DFT results

rock-salt SrO / r2SCAN meta-GGA / bulk over shear modulus: 1.56 / longitudinal sound speed: 5.89 km/s / transverse sound speed: 3.46 km/s / mean sound speed: 3.83 km/s / Debye temperature: 442 K / minimum lattice thermal conductivity: 1.1 W/(m K); vs measured: longitudinal speed of sound 5.761 km/s (240 K, Hill average of single-crystal elastic constants), transverse speed of sound 3.43 km/s (rock salt, single crystal, 300 K, Hill average from single-crystal constants, ultrasonic pulse), Debye temperature 438.5 K (rock salt, 296 K, from elastic constants, Hill average of single-crystal elastic constants, ultrasonic pulse)
Bi2RuO6 (space group C2/m) / r2SCAN meta-GGA / bulk over shear modulus: 2.17 / longitudinal sound speed: 4.64 km/s / transverse sound speed: 2.48 km/s / mean sound speed: 2.77 km/s / Debye temperature: 349 K / minimum lattice thermal conductivity: 0.96 W/(m K)
K2MnPO3F4 (space group #14) / r²SCAN+U / bulk over shear modulus: 2.56 / longitudinal sound speed: 4.18 km/s / transverse sound speed: 2.12 km/s / mean sound speed: 2.37 km/s / Debye temperature: 283 K / minimum lattice thermal conductivity: 0.75 W/(m K)
Fe2NiPt6 (space group #69) / r2SCAN meta-GGA (remark: metallic, and in good metals electrons carry most of the heat) / bulk over shear modulus: 2.64 / longitudinal sound speed: 4.56 km/s / transverse sound speed: 2.29 km/s / mean sound speed: 2.56 km/s / Debye temperature: 315 K / minimum lattice thermal conductivity: 0.87 W/(m K)
3R-NbSe2 / r²SCAN+rVV10 (remark: metallic, and in good metals electrons carry most of the heat) / bulk over shear modulus: 1.73 / longitudinal sound speed: 3.58 km/s / transverse sound speed: 2.04 km/s / mean sound speed: 2.27 km/s / Debye temperature: 240 K / minimum lattice thermal conductivity: 0.54 W/(m K); vs measured: NbSe2 (layered hexagonal, P63/mmc): Debye temperature 224 K (single crystal, calorimetric, specific heat)
Y2PdPt (space group #31) / r2SCAN meta-GGA (remark: metallic, and in good metals electrons carry most of the heat) / bulk over shear modulus: 3.16 / longitudinal sound speed: 3.98 km/s / transverse sound speed: 1.88 km/s / mean sound speed: 2.12 km/s / Debye temperature: 224 K / minimum lattice thermal conductivity: 0.55 W/(m K)
Ta6SnSb (space group Pm-3) / r2SCAN meta-GGA (remark: metallic, and in good metals electrons carry most of the heat) / bulk over shear modulus: 2.71 / longitudinal sound speed: 4.43 km/s / transverse sound speed: 2.20 km/s / mean sound speed: 2.47 km/s / Debye temperature: 279 K / minimum lattice thermal conductivity: 0.70 W/(m K)
Ba3Rh4Ga4 (space group I-43m) / r2SCAN meta-GGA (remark: metallic, and in good metals electrons carry most of the heat) / bulk over shear modulus: 2.86 / longitudinal sound speed: 3.99 km/s / transverse sound speed: 1.95 km/s / mean sound speed: 2.19 km/s / Debye temperature: 231 K / minimum lattice thermal conductivity: 0.55 W/(m K)
Y2Ir2Si (space group C2/c) / r2SCAN meta-GGA (remark: metallic, and in good metals electrons carry most of the heat) / bulk over shear modulus: 3.27 / longitudinal sound speed: 4.31 km/s / transverse sound speed: 2.01 km/s / mean sound speed: 2.26 km/s / Debye temperature: 249 K / minimum lattice thermal conductivity: 0.64 W/(m K)
C10H12CoNO7P (space group #2) / r²SCAN+rVV10 / bulk over shear modulus: 2.00 / longitudinal sound speed: 4.75 km/s / transverse sound speed: 2.60 km/s / mean sound speed: 2.90 km/s / Debye temperature: 417 K / minimum lattice thermal conductivity: 1.3 W/(m K)
B1 LiF / r2SCAN meta-GGA / bulk over shear modulus: 1.34 / longitudinal sound speed: 7.55 km/s / transverse sound speed: 4.62 km/s / mean sound speed: 5.10 km/s / Debye temperature: 761 K / minimum lattice thermal conductivity: 2.3 W/(m K); vs measured: longitudinal speed of sound 7.2 km/s (298 K), transverse speed of sound 4.31 km/s, Debye temperature 740 K (value at 0 K)
V4Mo4Cr (space group #139) / r2SCAN meta-GGA (remark: metallic, and in good metals electrons carry most of the heat) / bulk over shear modulus: 2.38 / longitudinal sound speed: 6.28 km/s / transverse sound speed: 3.26 km/s / mean sound speed: 3.65 km/s / Debye temperature: 449 K / minimum lattice thermal conductivity: 1.2 W/(m K)